According to r2SCAN, ScRh5Ga4 (P4/mmm) has an average Bader charge of Sc of 1.55 e, an average Bader charge of Rh of -0.81 e and an average Bader charge of Ga of 0.63 e.

At the r²SCAN+rVV10 and r²SCAN level, CuZn2AlTe4 (I-42m) shows a wavenumber of the most intense Raman band of 138 cm-1, a Raman peak area percent (strongest line) of 60, a Raman efficiency (strongest line) of 1600 ×10⁻⁹ per cm per sr, a total Raman efficiency S_tot of 2700 ×10⁻⁹ per cm per sr and an average high-frequency dielectric constant ε∞ of 8.21.

According to PBEsol, trigonal Cl6PuTl2 (P-3m1, No. 164) has a calculated band gap of 0.31 eV.

According to r2SCAN, cubic AuRb (Pm-3m, No. 221) has a distance to the convex hull of 24 meV per atom, a cohesive energy (E_coh) of 2.39 eV atom⁻¹, a D_calc of 6.81 g/cm3 and an E_form (SOC) of -0.241 eV atom⁻¹. As measured, it has a density of 6.78 g/cm³ (CsCl type).

At the r2SCAN level, tetragonal Bi2O4Pd (P4/ncc, No. 130) shows a single-axis rms displacement u_rms (Bi, 298 K) of 0.094 Å, a single-axis rms displacement u_rms (Pd, 298 K) of 0.079 Å and a single-axis rms displacement u_rms (O, 298 K) of 0.102 Å.

At the HLE17 level, B(C) (site 1 of 2) in hexagonal AsC3Ti4 (P6_3/mmc, No. 194) (16.7% B) shows an average DOS within approximately ±0.4 eV of the Fermi level of 0.404 states/eV per atom.

At the r2SCAN level, trigonal Cu2LiSe2 (P-3m1, No. 164) shows a small-sphere absorption in water over the 400–700 nm range of 6.4 μm²/μm³ and a small-sphere absorption in water over the 700–1350 nm range of 27 μm²/μm³.

According to r2SCAN, CeAgGe (P63mc) has a largest on-site spin moment of 0.755 Bohr magnetons. Experimentally, it has an ordered moment of 1.6 μB (for Ce, neutron powder diffraction).

At the r2SCAN level, monoclinic O6RhSrY2 (P2_1/c, No. 14) shows a hydrostatic pressure coefficient of the energy gap of -4.9 meV/GPa, a calculated band gap volume deformation potential of 0.55 eV, a calculated dE_g^dir/d ln V of 0.38 eV, a logarithmic derivative of the magnetic moment with respect to volume of 0.17 and a bulk modulus of elasticity of 113 GPa.

At the r²SCAN+rVV10 shifted to the HSE06 gap level, (NH4)2Cd3(SO4)3(OH)2·2H2O (Cmc21) shows a n∞ of 1.62, a high-frequency dielectric constant ε∞ of 2.61, a refractive index at a wavelength of 589 nm of 1.63, a long-wavelength Δn of 0.012, a birefringence Δn at 589 nm of 0.012 and an Abbe's number of 69.

According to r2SCAN, orthorhombic BeF4Rb2 (Pnma, No. 62) has a powder d_eff of 0.00 pm/V and a maximum SHG coefficient d for parallel pump and harmonic polarizations of 0.00 pm/V.

At the r2SCAN level, F on O's site next to N on O's site in InGaZnO4 (P2/m) (an ordered alloy) shows an Eb (energy cost of separating the pair) for (F(O)–N(O))• formed from F(O)• + N(O)× of 0.03 eV and an Eb (energy cost of separating the pair) for (F(O)–N(O))× formed from F(O)• + N(O)′ of 0.65 eV.

At the r2SCAN level, Li4TiTcO6 (C2) shows a distance to the convex hull of 18 meV per atom, a cohesive energy (E_coh) of 5.28 eV atom⁻¹ and a D_calc of 4.15 g/cm3.

According to r²SCAN+rVV10, a-SiMgBOxNy (Si:Mg:B = 68:22:10, O:N = 75:25) (remark: a learned potential made the glass) has a harmonic vibrational heat capacity per unit mass at 100 K of 0.250 kJ/(kg K), a harmonic vibrational heat capacity per unit mass at 150 K of 0.413 kJ/(kg K), a harmonic vibrational heat capacity per unit mass at 200 K of 0.552 kJ/(kg K), a harmonic vibrational heat capacity per unit mass at 250 K of 0.669 kJ/(kg K), a harmonic vibrational heat capacity per unit mass at 300 K of 0.766 kJ/(kg K) and a harmonic vibrational heat capacity per unit mass at 400 K of 0.912 kJ/(kg K).

According to r²SCAN with HSE06 band edges, vanadium on the Li site in triclinic Cs3LiO16Ti7 (P1, No. 1) (remark: further charges may be stable) has a zero-phonon line energy E_ZPL for capture of an electron by the defect with charge +4 of 2.44 eV, a Franck-Condon shift dFC for capture of an electron by a center of charge +4 of 0.93 eV, a mean phonon energy ħω for electron capture at q = +4 of 73 meV, a S (Huang–Rhys, lower bound) for e⁻ capture at q = +4 of 12.7 and a luminescence band maximum for radiative capture of an electron by the defect with charge +4 of 1.51 eV.

At the PET-OMat-S (machine-learned potential) level, BeSc2SiN4 (I-42m) shows a bulk modulus K of 152 GPa.

According to r2SCAN, monoclinic MgO6P2 (C2/m, No. 12) has an atomic volume of 11.4 Å³/atom.

According to r²SCAN+rVV10 and r²SCAN, triclinic Se2Te (P1, No. 1) has a Frohlich constant for electrons of 0.182, an electron polaron binding energy of 2.7 meV, an electron polaron effective mass of 0.18 m0 and an average longitudinal optical (LO) phonon energy of 15 meV.

According to r²SCAN+rVV10, orthorhombic Br7Ta3 (Cmce, No. 64) has a shear modulus of 16.7 GPa, a Young's modulus E of 39.8 GPa, a Poisson's ratio of 0.19, a D_calc of 6.76 g/cm3, a bulk modulus of elasticity of 19.0 GPa and an AU of 0.88.

At the r2SCAN level, LaSnS3 (Pnma) shows a lanthanum electric field gradient (Vzz) of 2.66 ×10²¹ V/m², a ηQ(La) of 0.83, a size of the La NMR quadrupolar coupling CQ of 13.3 MHz, a highest zero-field quadrupole resonance frequency of the La nuclei of 2.63 MHz, a tin electric field gradient (Vzz) of -6.31 ×10²¹ V/m² and a ηQ(Sn) of 0.47.

At the r²SCAN+rVV10 level, orthorhombic CdCl3Rb (Pnma, No. 62) shows a hydrostatic pressure coefficient of the energy gap of 43.6 meV/GPa, a calculated band gap volume deformation potential of -1.09 eV, a calculated dE_g^dir/d ln V of -1.73 eV and a bulk modulus of elasticity of 25.1 GPa.

According to LDA, hexagonal In2N2Sr (P6_3/mmc, No. 194) has a calculated band gap of 0.18 eV.

According to rigid-ion Morse (force field), cubic perovskite BaO3Zr has an atomic volume of 14.8 Å³/atom. Experiment gives it a volume of 14.73 Å³/atom (diffraction).

At the PBE0 level, Be on Al's site next to a vacancy of Al in wurtzite AlN (P63mc) (remark: Be_Al–v_Al(+1) can rearrange into a lower defect; the host may rearrange around Be_Al–v_Al(+1); Be_Al–v_Al can rearrange into a lower defect; v_Al can rearrange into a lower defect) shows an Eb (energy cost of separating the pair) for (Be(Al)–Va(Al))• formed from Be(Al)× + Va(Al)• of 1.16 eV.